Within r²SCAN, AgEuCeSi$_3$ (space group Fmmm) is found to have a mean atomic volume of 21.9 Å³ per atom.
MnBaPoO$_6$ (space group P312) was studied in r²SCAN, where its mean atomic volume equals 15.4 Å³ per atom.
Within r²SCAN+D3(BJ), VHfI$_6$ (space group C2/m) (-0.75% biaxial strain in the (0001) plane) is found to have a mean atomic volume of 37.3 Å³ per atom.
Within PET-OMat-S (machine-learned potential), RbZnBi (space group P-6m2) is found to have a mean atomic volume of 38.3 Å³ per atom.
K$_4$HClBr$_2$ (space group P2/m) was studied in r²SCAN, where its mean atomic volume equals 32.0 Å³ per atom.
Within r²SCAN, Nb$_4$Bi$_5$AgO$_{18}$ (space group Cm) is found to have a mean atomic volume of 13.7 Å³ per atom.
Within r²SCAN, Zn$_3$Au$_4$Cr (space group R$\bar{3}$m) is found to have a mean atomic volume of 15.9 Å³ per atom.
CF4 (space group I-43m) was studied in rev-vdW-DF2, where its mean atomic volume equals 14.9 Å³ per atom. As measured, CF4 (C2/c) has a volume of 13.32 Å³/atom (diffraction).
Within r²SCAN+rVV10, PtAg$_2$TlCl$_8$ (space group P$\bar{1}$) is found to have a mean atomic volume of 24.4 Å³ per atom.
Cd3HgSeTe3 (space group R3m) was studied in r²SCAN+D3(BJ), where its mean atomic volume equals 33.1 Å³ per atom.
Within r²SCAN, W$_4$Fe$_2$O$_{11}$Te$_2$ (space group Cmmm) is found to have a mean atomic volume of 16.1 Å³ per atom.
Within r²SCAN, AuNiPd$_4$ (space group P4/mmm) is found to have a mean atomic volume of 14.7 Å³ per atom.
Within r²SCAN+rVV10, BeCdZn2P8 (space group C2) is found to have a mean atomic volume of 19.5 Å³ per atom.
Mn$_3$CrHf$_2$ (space group R$\bar{3}$m) was studied in MACE-MPA-0 (machine-learned potential), where its mean atomic volume equals 14.6 Å³ per atom.
Within r²SCAN+rVV10, GaBa$_5$I$_5$ (space group C2/m) is found to have a mean atomic volume of 47.0 Å³ per atom.
V$_4$Co$_3$SrO$_{12}$ (space group Im$\bar{3}$) was studied in PET-OMat-S (machine-learned potential), where its mean atomic volume equals 10.4 Å³ per atom.
Within r²SCAN+D3(BJ), tin sesquisulfide (Sn$_2$S$_3$) (space group C2/m) is found to have a mean atomic volume of 23.0 Å³ per atom. Experimentally, Sn2S3 (Pnma) has a volume of 23.34 Å³/atom (diffraction).
UScSr$_2$O$_6$ (space group P2$_1$/c) was studied in r²SCAN+U, where its mean atomic volume equals 14.3 Å³ per atom.
Within MACE-MPA-0 (machine-learned potential), Ti$_3$HfS$_8$ (space group R$\bar{3}$m) is found to have a mean atomic volume of 20.9 Å³ per atom.
ScNi2Al4 (space group Pnma) was studied in r²SCAN, where its mean atomic volume equals 14.8 Å³ per atom.
Ga$_2$AuPdSr (space group P4/nmm) was studied in r²SCAN, where its mean atomic volume equals 20.7 Å³ per atom.
Within LDA, AlWTaTi (space group F$\bar{4}$3m) is found to have a mean atomic volume of 15.7 Å³ per atom.
Within MACE-MPA-0 (machine-learned potential), InAl$_3$S$_6$ (space group Cm) (+1% biaxial strain in the (001) plane) is found to have a mean atomic volume of 26.6 Å³ per atom.
Ga$_4$In$_2$NP$_4$As (space group P1) (+0.5% biaxial strain in the (100) plane) was studied in r²SCAN+rVV10, where its mean atomic volume equals 20.4 Å³ per atom.